Calculated properties

formula	symmetry	theory	RPA bulk modulus [GPa]	measured
zinc-blende beryllium selenide	-	the RPA on the bulk modulus (on r2SCAN's orbitals)	82	bulk modulus = 92.2 GPa (zinc blende (B3), powder, 300 K)
MgAgBi	F-43m	the RPA on the bulk modulus (on r2SCAN's orbitals)	60.3	-